ZrNi5Zn7 [Imm2] | r2SCAN | real dielectric function ε_1(633 nm) -5.9 | ε_2 at 633 nm 20
Bi1 Mg6 N1 Sb1 [F-43m] | HSE06 | calculated band-gap energy 0.00 eV
N3 Nb2 [Pnma] | r2SCAN | 44 component of the elastic stiffness tensor in Voigt notation 186 GPa | 55 component of the elastic stiffness tensor in Voigt notation 82.6 GPa | 66 component of the elastic stiffness tensor in Voigt notation 171 GPa
film of Ni(001) on polar orthorhombic hafnia-structured ZrO2(210) | r²SCAN+rVV10 | separation between the metal and substrate slabs 1.48 Å
Ag1 Hg2 In1 Se4 [Cm] | r²SCAN+SOC (remark: The undoped crystal's own electrons and holes change the coefficient by 10 μV/K or more up to 10¹⁹ per cm³ at 300 K, up to 10²⁰ at 600 K and up to 10²⁰ at 900 K, and the second set's often at heavier doping and lower temperature too. Those values, of which some even have their sign reversed, hang on the gap, and on giving electrons and holes the same relaxation time. r2SCAN usually makes a gap too narrow. HSE06 gives these bands a gap of 0.23 eV) | undoped Seebeck coefficient at room temperature -31 μV/K | undoped Seebeck coefficient at 600 K -36 μV/K | undoped Seebeck coefficient at 900 K -42 μV/K
Mg1 O4 Sn1 Zn1 [P4_122] | a hybrid's calculation of manganese's light (HSE06 ΔSCF on r²SCAN+U's structure, scaled to measurement) | photon energy of Mn(II) emission 2.42 eV
C7H7BF3KO [Pca2_1] | r²SCAN+rVV10 | average electron effective mass 4.30 m₀
cubic MnS(100)/cubic SrO(100) heterostructure | r²SCAN+rVV10 with HSE06 band edges | valence band offset of MnS with respect to SrO 2.52 eV | conduction band offset of MnS with respect to SrO 0.56 eV
S5 Sn4(40-1) slab [C2/m] | r2SCAN | specific surface energy 0.09 J/m²
Nb4 O6 Sr1 [P4/mmm] | r2SCAN | average Bader volume per Sr atom 17.0 Å^3 | average Bader volume per Nb atom 12.4 Å^3 | average Bader volume per O atom 12.4 Å^3
Co2 Rh1 Ta2 [P4/mbm] | r2SCAN | unscreened free-carrier plasma energy ħω_p 3.37 eV | minimum unscreened plasma energy over polarizations 2.89 eV | lowest volume plasmon energy E_p 15.33 eV | solar absorptance at zero transmittance 43 % | daylight transmittance of a 10 nm film 20 % | width of the hyperbolic frequency range 0.00 eV
Mg1 O3 Sn2 [Pnma] | HSE06+SOC | intrinsic S at T = 900 K (DOS scattering model) -319 μV/K